DFT results

When monoclinic MoTmO$_4$Br (space group C2/m, No. 12) is calculated with HSE06 hybrid DFT (remark: 4f levels left out), the calculated smallest direct band-gap energy E$_g$,dir is 2.85 eV.
When monoclinic CaWO$_4$·2H$_2$O (space group C2/c, No. 15) is calculated with HSE06 hybrid DFT, the calculated smallest direct band-gap energy E$_g$,dir is 6.76 eV, the calculated band-gap energy (incl. SOC) is 6.73 eV and the calculated smallest same-k valence-to-conduction gap with SOC is 6.74 eV.
We ran B3LYP on hexagonal In$_2$BP$_3$O$_{12}$ (space group P6$_3$/m, No. 176) and found that its calculated smallest direct band-gap energy E$_g$,dir is 6.10 eV.
We ran r²SCAN+rVV10 on orthorhombic ZnSbP (space group Pna2$_1$, No. 33) (no spin) and found that its calculated smallest direct band-gap energy E$_g$,dir is 1.21 eV.
We ran HSE06 hybrid DFT on Cd3BeS4 (space group Pmn21) and found that its calculated smallest direct band-gap energy E$_g$,dir is 2.79 eV.
When tetragonal VHoO$_4$ (space group I4$_1$/amd, No. 141) is calculated with vdW-DF3-opt2 (remark: 4f levels left out), the calculated smallest direct band-gap energy E$_g$,dir is 2.88 eV. Experiment gives it a band gap of 3.79 eV (optical absorption).
When rhombohedral PdAcI (space group R$\bar{3}$m, No. 166) is calculated with HSE06 hybrid DFT, the calculated smallest direct band-gap energy E$_g$,dir is 0.62 eV, the calculated band-gap energy (incl. SOC) is 0.57 eV and the calculated smallest same-k valence-to-conduction gap with SOC is 0.64 eV.
We ran HSE06 hybrid DFT on GeO2 (space group I4/m) and found that its calculated smallest direct band-gap energy E$_g$,dir is 4.45 eV, its volumetric mass density is 5.69 g cm⁻³ and its energy above the lowest-energy combination of other phases is 38 meV per atom. As measured, GeO2 (amorphous) has a density of 3.64 g/cm³. As measured, GeO2 (rutile, P42/mnm) has a band gap of 4.68 eV.
We ran r²SCANh on orthorhombic V$_2$HfO$_6$ (space group Pbcn, No. 60) and found that its calculated smallest direct band-gap energy E$_g$,dir is 1.46 eV, its calculated band-gap energy (incl. SOC) is 1.46 eV, its volumetric mass density is 6.87 g cm⁻³ and its energy above the lowest-energy combination of other phases is 9 meV per atom.
When Rb2HgSn (space group Cmcm) is calculated with HSE06 hybrid DFT, the calculated smallest direct band-gap energy E$_g$,dir is 0.64 eV and the calculated band-gap energy (incl. SOC) is 0.50 eV.
We ran HSE06 hybrid DFT on tetragonal Cd$_4$MgTe$_5$ (space group I$\bar{4}$m2, No. 119) and found that its calculated smallest direct band-gap energy E$_g$,dir is 1.85 eV, its calculated band-gap energy (incl. SOC) is 1.56 eV and its calculated smallest same-k valence-to-conduction gap with SOC is 1.56 eV.
We ran HSE06 hybrid DFT on triclinic C$_8$H$_6$F$_3$N$_5$O$_2$ (space group P$\bar{1}$, No. 2) and found that its calculated smallest direct band-gap energy E$_g$,dir is 4.57 eV and its calculated band-gap energy (incl. SOC) is 4.33 eV.
When monoclinic Cu$_2$Tl$_2$NaF$_6$ (space group C2/m, No. 12) is calculated with HSE06 hybrid DFT, the calculated smallest direct band-gap energy E$_g$,dir is 0.51 eV.
We ran HSE06 hybrid DFT on monoclinic V$_2$PaRb$_3$Te$_6$ (space group C2/m, No. 12) and found that its calculated smallest direct band-gap energy E$_g$,dir is 1.90 eV.
We ran HSE06 hybrid DFT on rhombohedral Mg$_4$Se$_3$S (space group R3m, No. 160) and found that its calculated smallest direct band-gap energy E$_g$,dir is 3.71 eV.
We ran HSE06 hybrid DFT on Gd6TeO12 (space group R-3) and found that its calculated smallest direct band-gap energy E$_g$,dir is 4.62 eV.